When the (100) Hf₂ZrN surface (No. 65) is calculated with r2SCAN, the WF is 4.09 eV.
When HgSn₂Bi₂ (No. 139) is calculated with r2SCAN+rVV10, the atomic volume is 34.9 Å3/atom.
We ran r2SCAN on Ca2Ir3O8 (R-3m) and found that its wavelength at the reflectance minimum is 670 nm and its R at the reflectance dip is 4 %.
We ran r2SCAN on ordered Mg₀.₅Hg₀.₅S (No. 156) and found that its 11 component of the elastic stiffness tensor in Voigt notation is 82.7 GPa, its 12 component of the elastic stiffness tensor in Voigt notation is 50.3 GPa, its 13 component of the elastic stiffness tensor in Voigt notation is 42.2 GPa, its 33 component of the elastic stiffness tensor in Voigt notation is 94.1 GPa, its 44 component of the elastic stiffness tensor in Voigt notation is 14.3 GPa and its 14 component of the elastic stiffness tensor in Voigt notation is -0.1 GPa.
When WMoIrAl (No. 216) is calculated with HSE06, the wavenumber of the lowest-lying optical phonon at the Brillouin zone centre (negative if imaginary) is 134.8 1/cm.
We ran AM05 on CsTaTeO₆ (No. 149) and found that its electron band mass is 0.65 m₀.
When CsAcSnSe3 (P21/m) is calculated with r2SCAN+rVV10, the calculated spin-orbit-corrected direct band-gap energy is 1.26 eV.
When C₂₀H₁₄F₄I₂N₂O₄ (No. 2) is calculated with r2SCAN+rVV10, the modulus of the iodine nuclear quadrupole coupling e²Qq/h is 2213 MHz and the highest zero-field quadrupole resonance frequency of the I nuclei is 663 MHz.
We ran r2SCAN+rVV10 on glassy Al₀.₆₇Sc₀.₃₃O₁.₅ (remark: a learned potential made the glass) and found that its harmonic specific heat at 500 K is 0.933 J g⁻¹ K⁻¹ and its harmonic specific heat at 600 K is 0.977 J g⁻¹ K⁻¹.
Measurements on LaGaO3 (Pnma) find a band gap of 4.4 eV. When lanthanum gallium oxide (No. 74) is calculated with HSE06, the calculated band-gap energy is 5.22 eV.
When valence-band holes in CaSn(AsO₄)₂ (No. 12) is calculated with HSE06 + SOC, the Seebeck coefficient at 300 K and a carrier concentration of 1e+18 cm⁻³ is 677 μV K⁻¹, the Seebeck coefficient at 300 K and a carrier concentration of 1e+19 cm⁻³ is 480 μV K⁻¹, the Seebeck coefficient at 300 K and a carrier concentration of 1e+20 cm⁻³ is 286 μV K⁻¹ and the Seebeck coefficient at 300 K and a carrier concentration of 1e+21 cm⁻³ is 113 μV K⁻¹.
We ran HSE06 + SOC on electron carriers in MgZnSeS (No. 160) and found that its Seebeck coefficient at 600 K and a carrier concentration of 1e+18 cm⁻³ is -366 μV K⁻¹, its Seebeck coefficient at 600 K and a carrier concentration of 1e+19 cm⁻³ is -180 μV K⁻¹ and its Seebeck coefficient at 600 K and a carrier concentration of 1e+20 cm⁻³ is -56 μV K⁻¹.
Experimentally, SrP2 (P21/c) has a smallest direct gap of 1.5 eV (UV-vis spectroscopy) and a band gap of 1.3 eV (UV-vis spectroscopy). We ran HSE06 on SrP₂ (No. 14) and found that its calculated smallest direct gap is 1.71 eV and its calculated E_gap with SO coupling is 1.45 eV.
When C₁₂H₁₃NOS (No. 4) is calculated with r2SCAN+rVV10 shifted to the HSE06 gap, the threshold energy for direct absorption of 1 per micrometer is 3.87 eV, the calculated excess of the optical onset over the energy gap is 0.04 eV, the threshold energy for direct absorption of 10 per micrometer is 4.54 eV, the optical absorption coefficient for vertical transitions at a wavelength of 589 nm is 0.00 per μm and the η_max of an ideal 0.5 μm thick solar cell (direct transitions only) is 0.1 %.
When Rb3AcBr6 (P21/c) is calculated with r2SCAN+rVV10, the energy above hull (E_hull) is 60 meV atom⁻¹, the cohesive energy is 3.64 eV/atom, the calculated density is 3.92 g/cm3 and the formation energy with SOC is -2.114 eV/atom.
We ran r2SCAN+rVV10 on CoGeNS2 (P-3) and found that its magnetic moment is 0.00 μ_B/atom.
When NbWS₄ (No. 6) is calculated with r2SCAN+rVV10, the calculated density is 6.00 g/cm3, the ΔE vs. competing phases is 14 meV atom⁻¹, the cohesive energy is 5.64 eV/atom and the density of states at the Fermi level is 0.36 per eV per atom.
We ran r2SCAN on vanadium dodecaberyllide (No. 139) (remark: metallic, and in good metals electrons carry most of the heat) and found that its B/G is 0.85, its speed of longitudinal sound waves is 11.7 km s⁻¹, its transverse wave speed c_T is 7.94 km s⁻¹, its average sound velocity is 8.66 km s⁻¹, its Debye temperature is 1275 K and its minimum lattice thermal conductivity is 3.8 W m-1 K-1.
We ran r2SCAN + SOC on electron carriers in BaIn₂Se₂S₂ (No. 66) and found that its Seebeck coefficient at 900 K and a carrier concentration of 1e+18 cm⁻³ is -626 μV K⁻¹, its Seebeck coefficient at 900 K and a carrier concentration of 1e+19 cm⁻³ is -430 μV K⁻¹, its Seebeck coefficient at 900 K and a carrier concentration of 1e+20 cm⁻³ is -246 μV K⁻¹ and its Seebeck coefficient at 900 K and a carrier concentration of 1e+21 cm⁻³ is -94 μV K⁻¹.
We ran r2SCAN+rVV10 with HSE06 band edges on a thallium self-interstitial in TlLuTe₂ (No. 166) and found that its number of unpaired electrons per defect of charge +1 is 0.00 and its number of unpaired electrons per defect of charge 0 is 1.
When CaBiO(PO₄) (No. 2) is calculated with r2SCAN shifted to the HSE06 gap, the n_∞ is 1.88, the ε_∞ is 3.52, the n at 589 nm is 1.91, the Δn (long-wavelength limit) is 0.052, the birefringence at 589 nm is 0.059 and the Abbe value is 34.
We ran r2SCAN on Y2Ge2O7 (P21/m) and found that its calculated band-gap energy is 4.47 eV.
We ran r2SCAN on Ba₂MgTe₃O₁₂ (No. 166) and found that its m_e* in the ab plane is 0.44 m₀ and its electron effective mass along [001] is 0.37 m₀.
When Sc₃GeSe₂ (No. 71) is calculated with r2SCAN, the pressure shift rate of the highest-frequency vibrational mode is 4.4 cm-1/GPa, the Gruneisen parameter of the highest phonon mode is 1.44, the minimum mode Grüneisen parameter γ_min (ω ≥ 50 cm-1) is 0.1 and the B_0 is 83 GPa.
When migration of the oxygen vacancy in Ruddlesden-Popper dibarium stannate (No. 139) (ion charge: -2, path: the easiest) is calculated with r2SCAN on a learned potential's paths, the activation barrier for hopping is 0.59 eV.
We ran HSE06 + SOC on the junction between In₀.₃₁₂₅Al₀.₄₃₇₅Ga₀.₂₅As₀.₈₁₂₅Sb₀.₁₈₇₅ and InGaAs (In fraction 0.5), coherently strained to (001)-oriented InP and found that its conduction band offset ΔE_c (positive if lower in In₀.₃₁₂₅Al₀.₄₃₇₅Ga₀.₂₅As₀.₈₁₂₅Sb₀.₁₈₇₅) is -0.529 eV, its valence band offset ΔE_v (positive if lower in In₀.₅Ga₀.₅As) is -0.018 eV, its calculated band gap E_g of In₀.₃₁₂₅Al₀.₄₃₇₅Ga₀.₂₅As₀.₈₁₂₅Sb₀.₁₈₇₅ is 1.199 eV and its calculated band gap E_g of In₀.₅Ga₀.₅As is 0.652 eV.
We ran PET-MAD-S 1.6 (machine-learned potential) on Ga₄In₂As₅Sb (No. 156) (remark: metallic, and in good metals electrons carry most of the heat; the lattice part leaves out scattering by electrons, so may be too high) and found that its wavenumber of the lowest-lying optical phonon at the Brillouin zone centre (negative if imaginary) is 27.19 1/cm, its directionally averaged lattice thermal conductivity κ_L at 300 K is 9.588 W m-1 K-1, its κ_lat ⊥ c at 300 K is 11.67 W m-1 K-1, its phonon thermal conductivity along the c-axis at 300 K is 5.430 W m-1 K-1 and its average lattice thermal conductivity of the isotopically pure crystal at 300 K is 9.716 W m-1 K-1.
We ran r2SCAN with HSE06 band edges on a substitutional nitrogen impurity at the sulfur site in ordered Mg₀.₇₅Hg₀.₂₅S (No. 31) (4b site (0.24, 0.34, 0.13)) (remark: further charges may be stable) and found that its (+3/+2) CTL above the VBM is 0.23 eV, its (+3/+2) CTL below the CBM is 2.99 eV, its (+2/+1) CTL above the VBM is 0.52 eV, its (+2/+1) CTL below the CBM is 2.70 eV, its (+1/-1) CTL above the VBM is 1.10 eV and its (+1/-1) CTL below the CBM is 2.12 eV.
When Ba3Co4Si16 (I4/mmm) is calculated with r2SCAN, the distance between the nearest cobalt and silicon atoms is 2.29 Å, the shortest Si–Si bond length is 2.44 Å and the distance between the nearest barium and silicon atoms is 3.26 Å.
When 3R-niobium(IV) selenide (No. 160) (uniaxial strain ε = -1.5% along [11-20]) is calculated with PBEsol+DMFT, the largest screened d-shell local moment in the paramagnetic phase is 0.265 μB, the largest instantaneous d-shell magnetic moment is 1.713 μB and the QP mass enhancement is 1.186.
We ran r2SCAN on Zr₂Mo (No. 227) and found that its unscreened Drude plasma frequency ħω_p is 2.20 eV, its lowest plasmon energy ħω_pl is 18.94 eV, its −ε_1/ε_2 at 633 nm is 0.27, its solar absorptivity of the opaque material is 34 %, its daylight transmission at 10 nm thickness is 15 % and its mean interband ε″ (800–2500 nm) is 60.
When Rb₃Pb₂NiF₉ (No. 164) is calculated with r2SCAN+U, the hole effective mass in the ab plane is 0.91 m₀ and the c-axis hole effective mass is 0.83 m₀.